Task: estimate the DFT-PBEsol result for Ge2Si in Imm2, no. 44.
Answer: atomic volume 21.7 Å3/atom

Task: estimate the DFT-r2SCAN result for LaAu4Zn6 in P-6m2.
Answer: atomic volume 18.0 Å3/atom

Q: What does r²SCAN+rVV10 give for HfZr3N2 in Amm2?
A: The atomic volume is 15.8 Å3/atom.

Task: estimate the DFT-r2SCAN result for CoIr4Al5 in P4/mmm, no. 123.
Answer: atomic volume 13.0 Å3/atom

Task: estimate the HSE03+SOC result for Hf2MoN3 in Immm, no. 71.
Answer: atomic volume 11.1 Å3/atom

Q: What does r²SCAN+U give for V3Mo(PO4)6 in P1, no. 1?
A: The atomic volume is 12.9 Å3/atom.

Q: What does rVV10 give for C2F6Hg2O6Se2 in P-1, no. 2 (1.5 GPa)?
A: The atomic volume is 14.5 Å3/atom.

Q: What does DFT-r2SCAN give for BaPm2PtO5 in P4/mbm?
A: The atomic volume is 14.9 Å3/atom.

Task: estimate the r²SCAN+D3(BJ) result for TaZr2Ru4Ge2Si2 in Immm, no. 71.
Answer: atomic volume 15.5 Å3/atom

Task: estimate the DFT-r2SCAN result for Th2Ni17-type Yb2Fe17.
Answer: atomic volume 13.7 Å3/atom

Q: What does DFT-r2SCAN give for TiNbInB3 in P-3m1?
A: The atomic volume is 11.8 Å3/atom.

Task: estimate the SevenNet-0 (machine-learned potential) result for VCu2Ge in I4/mmm.
Answer: atomic volume 13.2 Å3/atom

Task: estimate the DFT-r2SCAN result for Ca2Ni3AgSb4 in P-4m2, no. 115.
Answer: atomic volume 20.9 Å3/atom

Q: What does r²SCAN+U+rVV10 give for Cs3HgMn2Br9 in R3m, no. 160?
A: The atomic volume is 32.8 Å3/atom.

Task: estimate the CHGNet 0.3.0 (machine-learned potential) result for Ti2N2O in C2/m, no. 12.
Answer: atomic volume 10.0 Å3/atom

Q: What does DFT-r2SCAN give for Sr2ScSbO6 in I4/m, no. 87 ((110) plane strained biaxially by +0.8%)?
A: The atomic volume is 13.2 Å3/atom.

Q: What does EAM (force field) give for Ti3Cu4 in I4/mmm, no. 139 (uniaxial strain ε = -0.8% along [001])?
A: The atomic volume is 14.4 Å3/atom.
Measurements on unstrained Ti3Cu4 (I4/mmm) find a volume of 13.86 Å³/atom (diffraction).

Task: estimate the DFT-PBEsol result for ScPb2TaO6 in P4/mbm, no. 127.
Answer: atomic volume 13.3 Å3/atom

Q: What does r²SCAN+rVV10 give for BaAg2GaSe4 in I222, no. 23?
A: The atomic volume is 25.4 Å3/atom.

Q: What does BEEF-vdW give for La4Ag2CdGa in R-3m, no. 166?
A: The atomic volume is 29.0 Å3/atom.

Task: estimate the r²SCAN+rVV10 result for C13H13N in P2_1, no. 4.
Answer: atomic volume 8.4 Å3/atom

Task: estimate the r²SCAN+rVV10 result for Ba3CaS4 in Cmmm, no. 65.
Answer: atomic volume 30.2 Å3/atom

Task: estimate the DFT-r2SCAN result for YZr5N6 in C2/m, no. 12.
Answer: atomic volume 12.4 Å3/atom

Q: What does DFT-r2SCAN give for La2Rh3PdGa4 in P-4m2, no. 115?
A: The atomic volume is 18.9 Å3/atom.